NaCeP4O12 [P21/c] by r2SCAN+U -> volume 13.3 Å³ per atom
K4La3NpTe8 (potassium lanthanum neptunium telluride) [R-3m], 237Np Mössbauer spectroscopy by r2SCAN+rVV10 -> isomer shift against NpAl2 (Np) 25 mm/s
antiperovskite Ni3CdN by r2SCAN meta-GGA -> permittivity at 633 nm (ε1) 3.2, permittivity at 633 nm (ε2) 11
KLuO2 (potassium lutetium oxide) [R-3m] by r2SCAN meta-GGA -> nearest neighbours (Lu–O) 2.26 Å, nearest neighbours (K–O) 2.76 Å
TiHf2S6 (titanium hafnium sulfide) [P-31m], 2D slab, layer count 1 by HSE06 hybrid DFT -> theoretical smallest direct gap 2.094 eV
NbSnPt2Se8 [P2/m] by rVV10 -> lowest optical phonon at the zone centre (negative if imaginary) -83.91 cm⁻¹
Mg2TiSnO6 (magnesium titanium tin oxide) [R3], mobile electrons by HSE06+SOC -> highest power factor over relaxation time (300 K) 15 ×10¹⁰ W/(m K² s), highest power factor over relaxation time (600 K) 29 ×10¹⁰ W/(m K² s), highest power factor over relaxation time (900 K) 34 ×10¹⁰ W/(m K² s)
Ag2CdGeTe2Se2 [C2] by PBE0 -> energy of mixing from Ag2CdGeTe4 and Ag2CdGeSe4 in the I-42m structure 6.643 meV/atom
Zr-Pd-Pt-Ga compound Zr3Pd2PtGa3 [P-6] by r2SCAN meta-GGA -> colour CIELAB (L*) 79, colour CIELAB (a*) -3, colour CIELAB (b*) 5, colour CIELAB (C*) 6
La2Ni4CuGe3 (lanthanum nickel copper germanide) [P-4m2] by r2SCAN meta-GGA -> formation energy -0.59 eV per atom
TiO(SO4) [C2/c], (010) surface, ending in 2 O over 2 O and Ti, from the bulk band edges by r2SCAN meta-GGA -> surface electron affinity 5.41 eV
HfVMo [Imma], (001) surface by r2SCAN meta-GGA -> surface energy 2.60 J/m²
Cr2TiTe2Se2 [Cm], periodic 1/1 multilayer by HSE06 hybrid DFT -> largest spin moment on one atom 3.568 μB
ordered In0.25Al0.75Sb [Pmm2] by r2SCAN meta-GGA -> lowest optical phonon at the zone centre (negative if imaginary) 48.60 cm⁻¹
Zn3BeS4 (zinc beryllium sulfide) [R3m] by a hybrid's calculation of manganese's light (HSE06 ΔSCF on r2SCAN+U's structure, scaled to measurement) -> energy of Mn²⁺'s emission 2.03 eV
Ca3La3AlGa2Si3 [C2] by DFT (PBEsol) -> density of states within about 0.4 eV of the Fermi level 0.578 states/eV per atom
Mg4Ru [I4/m] by r2SCAN meta-GGA -> plasma frequency 3.93 eV, rms Fermi velocity 5.12 ×10⁵ m/s, resistivity times mean free path 16.9 ×10⁻¹⁶ Ω m², lowest plasma frequency 3.57 eV, highest plasma frequency 4.10 eV, resistivity times mean free path along best axis 15.7 ×10⁻¹⁶ Ω m²
V-Mo-Cr compound V8Mo4Cr [C2/m] by r2SCAN meta-GGA -> field gradient Vzz (Cr) 0.14 ×10²¹ V/m², field gradient's asymmetry (Cr) 0.54, quadrupole coupling size (Cr) 0.521 MHz, highest NQR line (Cr) 0.273 MHz
NaCuAsO4 [I-4] by r2SCAN meta-GGA -> lowest optical phonon at the zone centre (negative if imaginary) 102.3 cm⁻¹
BaMgAu [P4/nmm] by HSE06 hybrid DFT -> formation energy -0.53 eV per atom
Mg2InNbO6 (magnesium indium niobium oxide) [R3] by r2SCAN meta-GGA -> Frohlich binding (hole) 297 meV, Frohlich binding (electron) 222 meV
tricalcium tungstate [R-3], missing O atom, 18f lattice site located at 0.03, 0.19, 0.4 by HSE06 hybrid DFT (remark: further charges may be stable) -> transition level above valence band (+2/+1) 3.50 eV, transition level below conduction band (+2/+1) 1.37 eV, transition level above valence band (+1/0) 4.16 eV, transition level below conduction band (+1/0) 0.72 eV
VO2 [Pmma] by r2SCAN+U -> nearest neighbours (V–O) 1.76 Å
wurtzite-stannite Cu2CdSiSe4, uniaxial [100] strain of +2%, laterally clamped by r2SCAN meta-GGA -> lowest optical phonon at the zone centre (negative if imaginary) 41.57 cm⁻¹
Cs2KTbF6 [I4/m] by r2SCAN meta-GGA -> electron mass (in the ab plane) 0.47 m_e, electron mass (along c) 0.52 m_e
ZrAl8C7 (zirconium aluminum carbide) [R-3m], T = 300 K by r2SCAN meta-GGA -> median speed (heat carriers along the worst direction) 4.7 km/s, median lifetime (heat carriers along the worst direction) 33 ps
V-Mn-Co compound VMn2Co [P4/mmm] by r2SCAN meta-GGA -> nearest neighbours (Mn–Co) 2.50 Å, nearest neighbours (V–Mn) 2.57 Å
BaSrBiSbO6 [R3], substitutional Rb impurity at the Ba site, 1 out of 4 by HSE06 hybrid DFT (remark: doubtful: it includes the strain energy of another functional's geometry) -> substitution energy 4.27 eV
V-Mo compound V3Mo2 [R-3m], uniaxially strained by -2.25% along [0001] by r2SCAN meta-GGA -> density of states within about 0.2 eV of the Fermi level 0.955 states/eV per atom, energy relative to the unstrained cell 3.258 meV/atom, uniaxial stress, positive in tension -2.477 GPa
calcium hexafluorotitanate [Fm-3m] by r2SCAN meta-GGA -> lattice constant a 8.241 Å, density 2.396 g/cm³, mean distance to the nearest neighbour 1.918 Å, shortest distance from F to its first shell of neighbours 1.870 Å, longest distance from F to its first shell of neighbours 1.870 Å
Au-Sn-Bi compound Au3Sn2Bi2 [C2/m] by r2SCAN+rVV10 -> elastic constant (C46) -8.2 GPa
ZnCo2Te4 (zinc cobalt telluride) [Fd-3m], T = 300 K by r2SCAN meta-GGA -> median free path (heat carriers) 130 nm, median speed (heat carriers) 2.2 km/s, median lifetime (heat carriers) 54 ps